{"compound": "Al₂CuNi(110)", "space_group": "Fm3̄m, cubic", "method": "RPBE", "DFT-RPBE adsorption energy E_ads of H [eV]": 0.05, "E_ads of CO (RPBE) [eV]": -0.86, "DFT-RPBE adsorption energy of atomic hydrogen minus that of CO [eV]": 0.91}
{"compound": "Co₄Si₇P", "space_group": "P4̄3m, cubic", "system": "spin-orbit: if heavy", "method": "DFT (r2SCAN)", "lowest principal value of ρe-ph at 300 K from r2SCAN with any correction for spin-orbit interaction [μΩ-cm]": 10.43, "maximum-to-minimum directional resistivity ratio from r2SCAN with any spin-orbit coupling correction": 1.00, "phonon-limited resistivity at 77 K from the Ziman formula (r2SCAN, including any spin-orbit correction) [μΩ-cm]": 0.91, "(1/ρ)(dρ/dT) of the phonon-limited resistivity at 300 K in r2SCAN with any SOC correction [% per K]": 0.419, "Drude relaxation time at 300 K (r2SCAN, with any spin-orbit correction) [fs]": 14.9, "r2SCAN plasma energy including any spin-orbit correction [eV]": 5.61}
{"compound": "high-pressure clinoenstatite (MgSiO3)", "space_group": "C2/c", "method": "DFT (r2SCAN)", "clamped-ion permittivity ε∞ computed with the r2SCAN functional": 2.78, "measured": "MgSiO3 (Pbca): electronic permittivity = 2.76 (along a, 60 K, polarised infrared reflectance)"}
{"compound": "Al₂Ba₂O₅", "space_group": "Imma, orthorhombic", "method": "r2SCAN shifted to the HSE06 gap", "direct-transition absorption onset at α = 1 × 10⁴ cm⁻¹ [eV]": 4.38, "theoretical onset–gap separation (E_onset − E_gap) [eV]": 0.22, "direct-transition absorption onset at α = 10 × 10⁴ cm⁻¹ [eV]": 5.50, "direct optical absorption coefficient α at λ = 589 nm [per μm]": 0.00, "theoretical maximum power conversion efficiency of a 0.5 μm thick solar cell from direct absorption [%]": 0.0}
{"compound": "VPo₂", "space_group": "C2/m, monoclinic", "method": "r2SCAN+rVV10", "magnetic moment [μB per atom]": 0.00}
{"compound": "IrPtNaO₆", "space_group": "P3̄1c, trigonal", "method": "DFT (r2SCAN)", "distance between the nearest iridium and oxygen atoms [angstrom]": 1.92, "distance between the nearest platinum and oxygen atoms [angstrom]": 1.97, "distance between the nearest sodium and oxygen atoms [angstrom]": 2.42}
{"compound": "CuYCsBr₆", "space_group": "P1, triclinic", "method": "r2SCAN+rVV10", "mean atomic volume [Å3/atom]": 32.9}
{"compound": "Al₂Ga₃In₃Mg₈Sr₄N₁₆", "space_group": "Cm, monoclinic", "method": "DFT (r2SCAN)", "crystal density [g cm⁻³]": 4.70, "decomposition energy (negative if stable) [meV atom⁻¹]": 102, "cohesive energy (E_coh) [eV/atom]": 4.10}
{"compound": "Ga₆Sc₅Ca", "space_group": "C2/m, monoclinic", "method": "DFT (r2SCAN)", "density of states at the Fermi level [per eV per atom]": 0.49}
{"compound": "LaYZn2Ge2", "space_group": "P63/mmc", "method": "DFT (r2SCAN)", "ħω_p,a [eV]": 2.5, "plasma energy along the c axis [eV]": 1.8}
{"compound": "SnAu₄Sb₃", "space_group": "Imm2, orthorhombic", "method": "DFT (r2SCAN)", "shortest Au–Au distance [angstrom]": 2.78, "distance between the nearest gold and antimony atoms [angstrom]": 2.88, "distance between the nearest gold and tin atoms [angstrom]": 2.89}
{"compound": "MnCu6Au5", "space_group": "Immm", "method": "DFT (r2SCAN)", "saturation magnetization [T]": 0.28, "spin polarization ratio at the Fermi level [%]": -13}
{"compound": "Nb4CoNi", "space_group": "I422", "method": "DFT (r2SCAN)", "relative change in cell parameter a (%) for a relative volume change of 1%": 0.34, "percentage lattice strain Δc/c at 1% volume dilatation": 0.33}
{"compound": "ZnSrOSe", "space_group": "Cmcm, orthorhombic", "method": "rev-vdW-DF2", "magnetic moment [μB per atom]": 0.00}
{"compound": "Ruddlesden–Popper Zr₂Ba₃O₇", "system": "O vacancy (V(O)), site 2b at 0 0 0.5", "method": "r2SCAN with HSE06 band edges", "remark": "further charges may be stable", "ZPL energy for hole capture by the +1 charge state [eV]": 3.47, "structural relaxation energy after a defect of charge +1 captures a hole [eV]": 0.91, "average phonon energy for hole capture in charge state +1 [meV]": 54, "Huang–Rhys factor S (lower bound, hole capture, q = +1)": 17.0, "classical nonradiative hole-trapping barrier (defect charge +1 before capture) [eV]": 1.80, "PL band maximum ħω_max for radiative capture of a VBM hole in charge state +1 [eV]": 2.56}
{"compound": "Ti6Co5Fe", "space_group": "Immm", "method": "DFT-PBEsol", "mean atomic volume [Å3/atom]": 12.7}
{"compound": "Ba3Ir4Si16", "space_group": "I4/mmm", "method": "DFT (r2SCAN)", "volume-specific absorption cross-section σ_abs/V of a small sphere in H₂O (400–700 nm) [μm²/μm³]": 18, "volume-specific absorption cross-section σ_abs/V of a small sphere in H₂O (700–1350 nm) [μm²/μm³]": 5.9}
{"compound": "orthorhombic ScLaO₃", "space_group": "Pnma, orthorhombic", "system": "mobile electrons", "method": "HSE06 + spin-orbit coupling", "peak relaxation-time-normalized power factor at 300 K with S at least 100 μV K⁻¹ in absolute value [×10¹⁰ W/(m K² s)]": 5.6}
{"compound": "Y2CoIr4Si3", "space_group": "P-4m2", "method": "DFT (r2SCAN)", "silicon 3p occupation number per atom": 2.9, "DOS-weighted average of E − EF over occupied Si 3p states [eV]": -4.42}
{"compound": "SnAgMg₂", "space_group": "P4/mmm, tetragonal", "method": "DFT (r2SCAN)", "intraband plasma frequency [eV]": 7.24, "rms electron group velocity at EF [×10⁵ m/s]": 11.7, "ρ·λ [×10⁻¹⁶ Ω m²]": 11.4, "ħω_p,min [eV]": 7.22, "ωp,max [eV]": 7.27, "resistivity–mean free path product along the best axis [×10⁻¹⁶ Ω m²]": 10.7}
{"compound": "Nb₅Ba₂O₉", "space_group": "P4/mmm, tetragonal", "system": "niobium 3d core state, reference: niobium, in space group 229", "method": "DFT (r2SCAN)", "binding energy with respect to EF [eV]": 204.38, "core-level shift [eV]": 2.08, "initial-state core-level shift [eV]": 2.07, "screening contribution to the core-level shift [eV]": 0.01}
{"compound": "Ce₃Rb₃GeS₈", "space_group": "R3̄m, rhombohedral", "method": "r2SCAN+rVV10", "magnetic moment [μB per atom]": 0.07}
{"compound": "monoclinic LuNbO₄ (110)/orthorhombic SrCaSi (101)", "method": "r2SCAN+rVV10", "work per unit area to separate the interface into two free surfaces [J m-2]": 1.83, "minimum interfacial distance [angstrom]": 2.35, "dipole-induced potential shift at the interface [eV]": -0.47}
{"compound": "Rh₇Y₄Sb₆", "space_group": "Im3̄m, cubic", "method": "DFT (r2SCAN)", "antimony 5p occupation number per atom": 3.4, "DOS-weighted average of E − EF over occupied Sb 5p states [eV]": -4.18}
{"compound": "orthorhombic Y₃GaO₆ (110) covered by orthorhombic Rb₂PtS₂ (001)", "method": "r2SCAN+rVV10 with HSE06 band edges", "Ev(Rb₂PtS₂) - Ev(Y₃GaO₆) [eV]": 2.38, "Ec(Rb₂PtS₂) - Ec(Y₃GaO₆) [eV]": -0.644}
{"compound": "CaMn₂P₄O₁₄", "space_group": "P1, triclinic", "method": "r2SCAN+U", "energy above the convex hull [meV atom⁻¹]": 42, "crystal density [g cm⁻³]": 2.75}
{"compound": "Cd₃Pb₃S₂Se₄", "space_group": "P3̄m1, trigonal", "method": "OFR2", "electron effective mass [mₑ]": 0.19}
{"compound": "TiLiRbI₆", "space_group": "P312, trigonal", "method": "r2SCAN+rVV10", "energy above the convex hull [meV atom⁻¹]": 60, "cohesive energy (E_coh) [eV/atom]": 2.89, "crystal density [g cm⁻³]": 4.05, "ΔHf (incl. SOC) [eV/atom]": -1.095}
{"compound": "AlHg₂LiSe₄", "space_group": "I4̄, tetragonal", "system": "Hg-site Ag (Ag(Hg)) (site 1 of 2), 1 in 10", "method": "AM05", "remark": "doubtful", "net magnetic moment of the simulation cell (spin only) [μB]": 0.002, "maximum site-projected spin moment [μB]": 0.000}
{"compound": "Y₂LaB₆", "space_group": "R3̄m, rhombohedral", "system": "+2% biaxial strain in the (0001) plane", "method": "PET-OMat-S (machine-learned potential)", "E_strained − E_unstrained [meV atom⁻¹]": 4.981, "average in-plane stress (tensile positive) [GPa]": 2.999}
{"compound": "hydrogen interstitial at the TiSi(101)/Si(001) interface", "system": "1.69×10¹⁴ per cm²", "method": "DFT (r2SCAN)", "remark": "an idealized interface; this method failed its lab check", "electron Schottky barrier height [eV]": 0.40, "hole Schottky barrier height [eV]": 0.38}
{"compound": "GaCdSbSe", "space_group": "R3m, rhombohedral", "system": "at 300 K", "method": "r2SCAN+rVV10", "lattice thermal conductivity κL of an individual 100 nm crystallite along the a axis [W/mK]": 4.7, "single-grain lattice thermal conductivity κl (b axis, 100 nm grain) [W/mK]": 4.7, "c-axis lattice thermal conductivity of a single 100 nm grain [W/mK]": 3.5}